DFT results

CsCmW₂O₈ in #15 was studied in r²SCAN, where its distance to the next valence band of its spin equals 0.00 eV.

Ba in Cmcm was studied in r²SCAN, where its field gradient's asymmetry (Ba) equals 0.23.

RuPS in #14 was studied in r²SCAN, where its electron mass (at 18° from the normal to the bc plane) equals 0.70 m_e, its electron mass (at 18° from c) equals 2.0 m_e and its electron mass (along b) equals 2.9 m_e.

Within MACE-MPA-0 (machine-learned potential), TiWAs in #189 is found to have a shear modulus (Hill average) of 67.99 GPa, a Young's modulus (Hill average) of 185.2 GPa, an elastic constant C11 of 322.2 GPa, an elastic constant C12 of 205.0 GPa, an elastic constant C13 of 169.8 GPa and an elastic constant C33 of 286.3 GPa.

LiGaO2 in I41/amd was studied in GGA-PBEsol, where its volume equals 8.7 Å³ per atom. In the lab, LiGaO2 (Pna21) shows a volume of 10.75 Å³/atom (diffraction).

P21/c Pb2O3(100) on Pnma Sb2S3(100) was studied in r2SCAN+rVV10 with HSE06 band edges, where its valence offset (film less substrate) equals -1.30 eV and its conduction offset (film less substrate) equals -1.10 eV.

Electrons in the conduction band of orthorhombic Ba₂In₂O₅ was studied in r2SCAN with spin–orbit coupling, where its Seebeck coefficient at 900 K (doping 1e+18 per cm³) equals -476 μV/K, its Seebeck coefficient at 900 K (doping 1e+19 per cm³) equals -281 μV/K and its Seebeck coefficient at 900 K (doping 1e+20 per cm³) equals -114 μV/K.

ScPd₉Bi₂ in #123 was studied in r²SCAN, where its bulk modulus equals 147 GPa.

SrSn₂Cl₆·5H₂O in #15 was studied in r2SCAN+rVV10, where its computed least direct gap equals 4.30 eV and its computed band gap with spin-orbit coupling equals 4.14 eV.

Within r²SCAN, Sc₃Mg₃Pd₂Pt in #189 is found to have an absorption of a small sphere in water (400 to 700 nm) of 25 μm²/μm³ and an absorption of a small sphere in water (700 to 1350 nm) of 5.5 μm²/μm³.

Hf3Fe2Ni in I4/mmm (I4/mmm order with 56% unlike pairs) was studied in PET-OMat-S (machine-learned potential), where its formation energy equals -0.35 eV per atom.

Within r²SCAN, Sc₇Hf in #71 is found to have a volume of 24.3 Å³ per atom.

YBiHf₂O₈ in #2 was studied in DD-r2SCANH with spin-orbit coupling, where its excess of the least direct gap over the band gap by DD-r2SCANH equals 0.08 eV.

Within r²SCAN, Y2RhZn6 in P-3m1 is found to have an interband ε2 (3 eV) of 12 and an interband ε2 (5 eV) of 6.2.

Rb₆Zn₄Sn₅S₁₇ in #119 was studied in r2SCAN+rVV10, where its computed least direct gap equals 2.03 eV and its computed band gap with spin-orbit coupling equals 1.98 eV.

RbAlP₂Se₇ in #5 was studied in r2SCAN+rVV10, where its nearest neighbours (P–Se) equals 2.18 Å, its nearest neighbours (Al–Se) equals 2.54 Å and its nearest neighbours (Rb–Se) equals 3.51 Å.